Calculated properties

RbBaSb (space group F-43m) by HSE -> calculated min. direct gap 1.869 eV
Fe4Pd5V (space group P4/mmm) by r²SCAN -> intraband plasma frequency 4.51 eV, r.m.s. Fermi speed 3.86 ×10⁵ m/s, resistivity–mean free path product (ρλ) 10.1 ×10⁻¹⁶ Ω m², lowest free-carrier plasma energy 2.83 eV, maximum plasma energy ħω_p 5.15 eV, ρλ product along the best axis 7.62 ×10⁻¹⁶ Ω m²
rutile TiO2 (space group P42/mnm), electrons by r2SCAN + spin-orbit coupling -> largest ratio of power factor to scattering time at room temperature 58 ×10¹⁰ W/(m K² s), largest ratio of power factor to scattering time at 600 K 120 ×10¹⁰ W/(m K² s), largest ratio of power factor to scattering time at 900 K 150 ×10¹⁰ W/(m K² s)
GeNbRu (space group P-62m) by r²SCAN -> ε_2 at 3 eV excluding the intraband (Drude) term 20, ε_2 at 5 eV excluding the intraband (Drude) term 10
CdDy (space group Pm-3m) by r²SCAN -> number of electrons in occupied 5d states per Dy atom 2.5, mean energy of the filled dysprosium 5d states measured from the Fermi level -1.69 eV, number of electrons in occupied 4d states per Cd atom 9.9, mean energy of the filled cadmium 4d states measured from the Fermi level -8.96 eV
ordered Cd0.75Zn0.25O (space group P-43m) by MACE-MPA-0 (machine-learned potential) -> volume per atom 16 A^3/atom
In3WO7 (space group P1) by r2SCAN+U -> compression modulus 173 GPa
AlCu2Ga2 (space group Pmmn) by r²SCAN -> optical reflectivity R at 450 nm 71 %, optical reflectivity R at 550 nm 68 %, optical reflectivity R at 633 nm 67 %, optical reflectivity R at 650 nm 67 %
KLi8CuCo5Si5O20 (space group Cc), (010) surface by r2SCAN+U -> CO adsorption energy (ΔE_ads) at a cationic metal or metalloid center -2.30 eV
ScTiIrCu (space group F-43m) by r²SCAN -> number of electrons in occupied 3d states per Cu atom 9.7, mean energy of the filled copper 3d states measured from the Fermi level -3.44 eV
Cu3Au2 (space group C2/m) by r²SCAN -> 44 component of the elastic stiffness tensor in Voigt notation 51.0 GPa, 55 component of the elastic stiffness tensor in Voigt notation 35.3 GPa, 66 component of the elastic stiffness tensor in Voigt notation 60.5 GPa, 15 component of the elastic stiffness tensor in Voigt notation 15.9 GPa, 25 component of the elastic stiffness tensor in Voigt notation -3.3 GPa, 35 component of the elastic stiffness tensor in Voigt notation -7.6 GPa
Cs3F6Tb (space group Fm-3m) by r²SCAN -> E_f -3.5 eV atom⁻¹
Co2P2Sr (space group P3221) by SevenNet-l3i5 (machine-learned potential) -> volume per atom 16 A^3/atom [experiment: Co2P2Sr (I4/mmm): volume = 16.71 Å³/atom (diffraction)]
RbSnSbSe3 (space group P21/m), 119Sn Mössbauer spectrum by r2SCAN+rVV10 -> isomer shift (IS) at the Sn site relative to CaSnO3 or SnO2 2.79 mm/s, QS(Sn) 0.92 mm/s, EFG tensor eigenvalue V_zz for Sn -11.1 ×10²¹ V/m², asymmetry parameter η of the Sn EFG tensor 0.06
C5H11MnNO6 (space group Cc) by r2SCAN+U+rVV10 -> absolute value of the nuclear quadrupole coupling constant of manganese 5.15 MHz, highest ν_NQR(Mn) 1.36 MHz
apatite-type Ba5IO15Re3 by HSE -> calculated bandgap energy 2.9 eV
Ba2O9Ru3(110) (space group I23), O-terminated, with Ru beneath and, on the other side, O-terminated, with O and BaRuO4 beneath by r²SCAN -> surface energy averaged over both terminations 0.93 J/m2, mean tensile surface stress τ (in-plane average) 0.3 N/m
CCo2GaRu (space group P4/mmm) by r²SCAN -> shear modulus of elasticity 117 GPa, tensile modulus 300 GPa, lateral contraction ratio ν 0.28, mass per unit volume 8.91 g/cm3, bulk modulus −V(∂P/∂V) 226 GPa, A_U 0.32
Au3Ba4Mg (space group Pmm2) by r²SCAN (remark: metallic, and in good metals electrons carry most of the heat) -> K/G 2.65, v_l 2.38 km/s, shear wave velocity 1.19 km/s, Debye velocity 1.33 km/s, θ_D 120 K, lower limit of lattice thermal conductivity 0.24 W/(m K)
rhombohedral BiI3 (space group R-3) by r2SCAN + spin-orbit coupling -> undoped Seebeck coefficient at 900 K -477 μV/K
Sr3Ga2O6 (space group I4/mmm), interstitial H, in the growth that favours it most by r2SCAN with HSE06 band edges -> formation energy (E_F = E_g/2) 0.57 eV
AsB2P (space group Cm), +1.2% biaxial strain in the (10-10) plane ({211} of the parent cubic lattice) by HSE -> calculated largest spacing between adjacent energy levels near the Fermi level 1.601 eV, calculated gap between the highest occupied and lowest unoccupied levels 1.601 eV
NbW2S3Te2Se (space group Cm) by r2SCAN+D3(BJ) -> volume per atom 21 A^3/atom
Lu2NbO7Ti (space group Cmcm) by EV93 -> maximum site-projected spin moment 0.937 μ_B